W-Fe compound WFe2 (No. 194) by PBEsol+DMFT at 600 K with a fixed double counting → relative DMFT spectral weight of the magnetic ions at the poorer gap edge (taken as 0 for no gap or a gap set by a wide band) 0.00 %, site-averaged persistent magnetic moment μ_Fe in DMFT 0.76 μ_B
zirconium tantalum carbide (Zr3TaC4) (No. 65) by r²SCAN → Zr a-axis RMS displacement at 298 K 0.049 Å, rms vibrational amplitude of Zr in the b direction at 298 K 0.049 Å, rms displacement of Zr along c at 298 K 0.048 Å, Ta a-axis RMS displacement at 298 K 0.052 Å, rms vibrational amplitude of Ta in the b direction at 298 K 0.052 Å, rms displacement of Ta along c at 298 K 0.055 Å
lanthanum scandium vanadium sulfide (La2ScVS6) (No. 14) by r²SCAN shifted to the HSE06 gap → calculated absorption onset energy minus bandgap 0.05 eV, threshold energy for direct absorption of 10 per micrometer 1.93 eV, absorption coefficient at 589 nm from direct transitions 11 per μm, maximum theoretical PV efficiency for a 0.5-micrometer-thick absorber (direct absorption only) 27.6 %
CoMn3P4O16 (No. 6) by r²SCAN+U → E_form -2.22 eV atom⁻¹
Mg-Rh-Pd-Au compound Mg4Rh2PdAu (No. 166) by r²SCAN → ħω_p (intraband, unscreened) 5.29 eV, lowest-energy plasmon 14.86 eV, localized surface plasmon resonance quality factor −ε1/ε2 at 633 nm 0.52, solar absorptance at zero transmittance 35 %, visible light transmission (VLT) through a 10 nm film 32 %, spectral width of the indefinite-permittivity range 0.00 eV
Ba2Sn2Sb2P (C2/m) by r²SCAN+rVV10 (remark: metallic, and in good metals electrons carry most of the heat) → Pugh's ratio B/G 2.31, longitudinal speed of sound 3.20 km s⁻¹, transverse speed of sound 1.67 km s⁻¹, mean sound speed 1.87 km s⁻¹, Debye temperature TD 174 K, minimum lattice contribution to the thermal conductivity 0.35 W/mK
Ga2Ge2O4(CO3)2(O2) (C2) by r²SCAN+rVV10 → E_form -1.50 eV atom⁻¹
AuBe5-type ZrNi5 (F-43m) by r²SCAN → ħω_p (intraband, unscreened) 2.67 eV, lowest-energy plasmon 9.62 eV, localized surface plasmon resonance quality factor −ε1/ε2 at 633 nm 0.43, solar absorptance at zero transmittance 36 %, visible light transmission (VLT) through a 10 nm film 22 %, mean ε2 over 800–2500 nm (interband only, no Drude term) 63
Ag/In2AsP(110) interface by r²SCAN → interface energy per unit area 0.72 J/m2
Fr3LuP2O8 (No. 164) by r²SCAN → shortest P–O distance 1.53 Å, shortest Lu–O distance 2.22 Å, shortest Fr–O distance 3.11 Å
SnPdFeGeS4 (No. 7) by r²SCAN+rVV10 → calculated density 5.62 g cm⁻³, formation energy with respect to competing phases 76 meV per atom, cohesive energy 4.11 eV atom⁻¹
Mo2YSbO9 (No. 15), substitutional nitrogen on the oxygen site, 8f site at (0.19, 0.41, 0.92), most favorable growth conditions for the defect by r²SCAN with HSE06 band edges → E_form (EF at midgap) 2.75 eV
AuBaSbTe3 (10-1) (No. 11), Ba-terminated, with Te beneath, from the bulk band edges by r²SCAN+rVV10 → surface electron affinity 2.52 eV
magnesium titanium nickel antimonide (MgTiNi2Sb2) (No. 122) by r²SCAN → volume per atom 17.6 Å^3/atom
Ba4NaSb3O12 (No. 229), T/K = 300 by r²SCAN → κL 3.5 W/mK, isotope-pure lattice thermal conductivity (LTC) 3.5 W/mK, κph with boundary scattering for 100 nm grains 2.6 W/mK, phononic thermal diffusivity 1.5 mm²/s, volumetric specific heat at constant volume 2.37 MJ/(m³ K), anharmonic phonon linewidth as a percentage of phonon frequency (weighted by heat capacity) 2.5
Be4Te3Se (P-4m2), Li on Be's site, site 2g at 0 0.5 0.61 by HSE06 → acceptor ionization energy (0/-1) 0.10 eV, (0/-1) CTL below the CBM 2.53 eV
vanadium phosphide (V7P4) (No. 12) by r²SCAN → elastic stiffness C44 137 GPa, elastic stiffness C55 129 GPa, elastic stiffness C66 143 GPa, elastic stiffness C15 -0.5 GPa, elastic stiffness C25 7.7 GPa, elastic stiffness C35 8.7 GPa
niobium molybdenum selenide (NbMoSe4) (No. 12), nanosheet, 2-layer stack by r²SCAN+D3(BJ) → cleavage energy Ecl 0.50 J/m2
tantalum niobium vanadium oxide (TaNb2VO10) (No. 8), P = 8 GPa by r²SCAN → lattice parameter a 7.423 Å, b 7.278 Å, c-axis lattice parameter 7.055 Å, calculated density 5.729 g cm⁻³, mean nearest-neighbour distance 1.848 Å, shortest Nb nearest-neighbour distance 1.903 Å
SrYAgS3 (Pnma) by r²SCAN → principal component of the electric field gradient at the yttrium site 3.52 ×10²¹ V/m², EFG asymmetry (Y) 0.38
La3Fe2Al3 (C2/m) by r²SCAN → elastic stiffness C44 38.7 GPa, elastic stiffness C55 7.6 GPa, elastic stiffness C66 55.5 GPa, elastic stiffness C15 6.3 GPa, elastic stiffness C25 -0.2 GPa, elastic stiffness C35 -3.2 GPa
FeAgCa2O3Se (102) (No. 129), terminated by a half-occupied layer of O, with Fe, a half-occupied layer of O and Ca beneath, from the bulk band edges by HSE06 → surface electron affinity 2.42 eV
TmSeO3Cl (No. 62), T/K = 600 by r²SCAN → percentage ratio of third-order to harmonic forces under classical thermal sampling 22, four-phonon scattering as a percentage of all scattering of heat-carrying phonons 30, tunnelling contribution as a percentage of thermal conductivity 27
zinc blende magnesium telluride, uniaxial strain ∥ [001]: -3.6% by r²SCAN → calculated minimum vertical band gap 3.036 eV; vs experiment: unstrained MgTe (F-43m): band gap = 3.5 eV (quoted in the Experimental column of Table 1)